Calculated properties

The (10-10) surface plane of GaMn6Nb6Si4Zn (P-62m) was studied in r2SCAN meta-GGA, where its surface energy σ equals 2.2 J/m^2.
the gold bromide AuBr (I41/amd) was studied in HSE06@PBE, where its calculated min. direct gap equals 2.641 eV.
Within r2SCAN meta-GGA, the rhodium platinum germanide RhPt6Ge (Amm2) is found to have a mass per unit volume of 17.87 g/cm³, a ΔE vs. competing phases of 27 meV per atom, a cohesive energy Ec of 5.59 eV atom⁻¹ and a N(EF) of 0.89 per eV per atom.
Within PET-OMat-S (machine-learned potential), Ge3Si11 (R3m) (under uniaxial strain of +0.8% in the [1-100] direction) is found to have a mean atomic volume of 21 A^3/atom.
A chlorine dopant on a sulfur site complexed with a selenium dopant on a sulfur site (ClS–SeS) in 2H-MoS2 was studied in HSE06 hybrid DFT (remark: Cl_S–Se_S(0) has its parts in two layers), where its binding energy ((Cl_S-Se_S)^{0} from Cl_S^{0} + Se_S^{0}, > 0 is attractive) equals -0.01 eV.
tetragonal Si2Y was studied in HSE06 hybrid DFT, where its mean atomic volume equals 19 A^3/atom. As measured, Si2Y (P6/mmm) has a volume of 17.71 Å³/atom (diffraction).
Rb2LiNp2Se6 (C2/m) was studied in r2SCAN+rVV10, where its Np-site μ_spin magnitude (incl. SOC) equals 2.63 μB.
Cl2F6NpRb (Immm) was studied in r2SCAN+rVV10, where its Cl–Cl nearest-neighbor distance equals 2.00 Å, its nearest-neighbour bond length d(Np–F) equals 2.06 Å and its nearest-neighbour bond length d(Rb–F) equals 2.70 Å.